First-principles data

When SbN9 (R-3) is calculated with HSE06+BSE, the binding energy of the lowest zero-momentum exciton is 1.436 eV and the photon energy of the first optically allowed exciton resonance is 3.279 eV.

We ran r2SCAN on ScMgGe (No. 189) and found that its magnetic moment on the scandium atom is 0.44 Bohr magnetons and its magnetic moment on the magnesium atom is 0.06 Bohr magnetons.

When the BeTe (001)/Pd interface is calculated with r2SCAN, the interface energy E_int is -0.501 J/m2.

When MgNiAl3 (No. 11) is calculated with r2SCAN, the C44 is 72.5 GPa, the C55 is 50.4 GPa, the C66 is 55.1 GPa, the C15 is -0.8 GPa, the C25 is -9.6 GPa and the C35 is 16.1 GPa.

When amorphous Ge–Te–Se (22 at.% Ge, 55 at.% Te and 23 at.% Se) is calculated with r²SCAN with HSE06's shift (remark: a learned potential made the glass), the refractive index n at λ = 1550 nm is 3.642.

We ran r²SCAN+rVV10 with HSE06 band edges on cubic LiBr (110) on tetragonal Si3Ge (112) [diamond structure (110)], coincidence cell 2 and found that its valence band offset of LiBr with respect to Si3Ge is -3.35 eV and its conduction band offset of LiBr with respect to Si3Ge is 1.96 eV.

When CdMg3S4 (Pmm2) is calculated with PBEsol, the frequency of the lowest Γ-point optical mode (negative values denote imaginary frequencies) is 57.34 cm^-1, the ε∞ (isotropic average) is 4.552 and the directionally averaged long-wavelength refractive index is 2.134.

When GaAlN2 (No. 166) (+1.6% uniaxial strain along [11-20]) is calculated with GLLB-SC, the computed E_gap is 4.0 eV.

We ran r2SCAN on antifluorite lithium telluride (No. 225) and found that its atomic volume is 23 A^3/atom. Experiment gives it a volume of 22.93 Å³/atom (diffraction).

We ran r2SCAN on a dilute Ni solute in EuZn2Ge2 (No. 129) (remark: it replaces Zn; with a chemical potential of -0.2 eV for the replaced atom) and found that its enthalpy of dissolution of the solute from its elemental form is -0.81 eV.

We ran r²SCAN with spin–orbit coupling on holes in brucite Mg(OH)2 (P-3m1) and found that its maximum power factor divided by relaxation time at 300 K is 20 ×10¹⁰ W/(m K² s), its maximum power factor divided by relaxation time at 600 K is 45 ×10¹⁰ W/(m K² s) and its maximum power factor divided by relaxation time at 900 K is 63 ×10¹⁰ W/(m K² s).

When Co3Pt (No. 139) is calculated with r2SCAN, the occupation n_3d per Co atom is 7.7, the band center ε_3d − EF of occupied Co states is -2.87 eV, the occupation n_5d per Pt atom is 9.1 and the band center ε_5d − EF of occupied Pt states is -4.14 eV.